Simulation summary

Calculations on MgAg2Zn3 [P6/mmm] with rev-vdW-DF2 yield a calculated band gap of 0.00 eV. With PBEsol+SOC, we obtain for MnCr2SnO6 [R3] a net moment of 0.10 μB/atom. Calculations on SrCa3Zn4 [P4/mmm] with r2SCAN yield a plasma frequency of 5.30 eV, a rms Fermi velocity of 6.54 ×10⁵ m/s, a resistivity times mean free path of 12.2 ×10⁻¹⁶ Ω m², a lowest plasma frequency of 5.15 eV, a highest plasma frequency of 5.38 eV and a resistivity times mean free path along best axis of 12.2 ×10⁻¹⁶ Ω m². Calculations on CaPtZn3 [Cmcm] with r2SCAN yield a width of hyperbolic range of 0.00 eV and a mean interband ε2 from 800 to 2500 nm of 53. Calculations on Ti2Nb3Ru [P63/mmc] with r2SCAN yield a reflectance (450 nm) of 54 %, a reflectance (550 nm) of 56 %, a reflectance (633 nm) of 62 % and a reflectance (650 nm) of 63 %. Calculations on Rb3NiO2 [P41212] with r²SCAN shifted to the HSE06 gap yield a refractive index at long wavelengths of 1.78, an electronic permittivity of 3.16, a refractive index at 589 nm of 1.83, a birefringence at long wavelengths of 0.056, a birefringence at 589 nm of 0.071 and an onset of direct absorption at 1 per μm of 3.37 eV. With r²SCAN+U+rVV10, we obtain for CoTeO4 [P2/m] a net moment of 0.00 μB/atom. Calculations on copper tungsten selenide (Cu2WSe4) [I-42m] with r²SCAN+rVV10 shifted to the HSE06 gap yield a calculated onset above band gap of 0.24 eV, an onset of direct absorption at 10 per μm of 2.49 eV, a direct absorption at 589 nm of 0.00 per μm and an efficiency of an ideal solar cell 0.5 μm thick by direct absorption of 16.0 %. Calculations on Be3Zr2O7 [P-421m] with r2SCAN yield a net moment of 0.00 μB/atom. With r²SCAN+U, we obtain for NiCoF4 [Cmmm] an isochoric specific heat at 298 K of 0.652 J/(g K). With r2SCAN, we obtain for LiAl(SeO4)2 [C2] a calculated least direct gap of 4.54 eV. Calculations on CoF2 [Pa-3] (at 300 K) with r²SCAN+U yield a frequency below which heat is carried (50%) of 78 cm-1 and a frequency below which heat is carried (90%) of 209 cm-1. Calculations on βII-trilithium vanadate with G₀W₀@r²SCAN yield a calculated band gap by G0W0 of 6.99 eV. Experimentally, it has an optical gap of 3.87 eV (single crystal, UV-visible transmission edge). Calculations on P63/mmc Ti(0001) on Fm-3m ZrO2(110) with r²SCAN+rVV10 with HSE06 band edges (remark: this method failed a lab check: a barrier's change between two metals on one substrate) yield an electron barrier of 0.46 eV and a hole barrier of 4.54 eV. Calculations on the (10-10) surface of Pd2AgZn6 [P-62m] (19.2 Å thick) with PBEsol yield a work function of 4.70 eV. With r2SCAN, we obtain for ScPdZn [Cmcm] an electrons per atom (filled shells, Sc 3d) of 1.9, a band centre from the Fermi level (filled shells, Sc 3d) of -2.00 eV, an electrons per atom (filled shells, Pd 4d) of 9.4, a band centre from the Fermi level (filled shells, Pd 4d) of -3.65 eV, an electrons per atom (filled shells, Zn 3d) of 10 and a band centre from the Fermi level (filled shells, Zn 3d) of -7.42 eV. Calculations on SrPdGa [P-6m2] with r2SCAN yield an energy of formation of -0.68 eV/atom. With PBEsol, we obtain for FeGaZn [Pmmm] a net moment of 0.33 μB/atom. With r2SCAN, we obtain for Ca2ScIr4Ge3 [P-4m2] a calculated band gap of 0.00 eV. With r²SCAN+rVV10, we obtain for KSrP [Pnma] a volume of 31.4 Å³/atom. Calculations on Y4Ni2SnGe4 [C2/m] with r2SCAN yield a plasma frequency of 2.30 eV, a rms Fermi velocity of 3.10 ×10⁵ m/s, a resistivity times mean free path of 31.4 ×10⁻¹⁶ Ω m², a lowest plasma frequency of 1.93 eV, a highest plasma frequency of 2.61 eV and a resistivity times mean free path along best axis of 25.0 ×10⁻¹⁶ Ω m². Calculations on Ba2Au3InAl4 [P-4m2] with r2SCAN yield an absorption of a small sphere in water (400 to 700 nm) of 21 μm²/μm³ and an absorption of a small sphere in water (700 to 1350 nm) of 5.7 μm²/μm³. Calculations on TaRhCo4 [F-43m] with r2SCAN (remark: doubtful; without LO-TO splitting) yield a top optical phonon of 352 cm-1. With r2SCAN, we obtain for PtCu5Zn4 [C2/m] a nearest neighbours (Cu–Zn) of 2.52 Å, a nearest neighbours (Cu–Cu) of 2.61 Å and a nearest neighbours (Pt–Cu) of 2.61 Å. With r2SCAN, we obtain for Sr6Al7O16 [I-43d] a nearest neighbours (Al–O) of 1.73 Å and a nearest neighbours (Sr–O) of 2.48 Å. With HSE06, we obtain for ScGa5N6 [Cm] (remark: doubtful: it includes the strain energy of another functional's geometry) an energy of mixing from GaN and ScN in the F-43m structure of 37.72 meV/atom. Calculations on In3AsSb2 [P-4m2] with SCAN+rVV10 yield a calculated gap between filled and empty levels of 0.000 eV. With r²SCAN+rVV10, we obtain for Er2RhAs2 [P63/mmc] a volume of 20.3 Å³/atom. Calculations on Be vacancy in K2Na4Be2O5 [P42/mnm] with r²SCAN with HSE06 band edges yield a transition level above valence band (+2/+1) of 0.56 eV, a transition level below conduction band (+2/+1) of 3.58 eV, a transition level above valence band (-1/-2) of 3.02 eV and a transition level below conduction band (-1/-2) of 1.13 eV. Calculations on delta′-SrSiO3 [P21/c] with an estimate of Ce³⁺'s light (r²SCAN+U ΔSCF and a learned potential's force constants, scaled to measurement) yield an estimated energy of Ce³⁺'s 5d-4f emission of 3.54 eV. Calculations on B33 HfPt with PBE yield an energy of formation of -1.12 eV/atom. In the lab, it shows a formation enthalpy of -226 kJ/mol (experimental value quoted from Gachon et al.). Calculations on Tl3Mn2Cl7 [I4/mmm] with r²SCAN+U+rVV10 yield an electron density of states mass of 2.0 m_e, an effective density of conduction states at 300 K of 7.1e+19 per cm³, a distance to the next conduction band of its spin of 0.00 eV, a hole mass of 4.1 m_e, a hole density of states mass of 8.6 m_e and an effective density of valence states at 300 K of 6.3e+20 per cm³.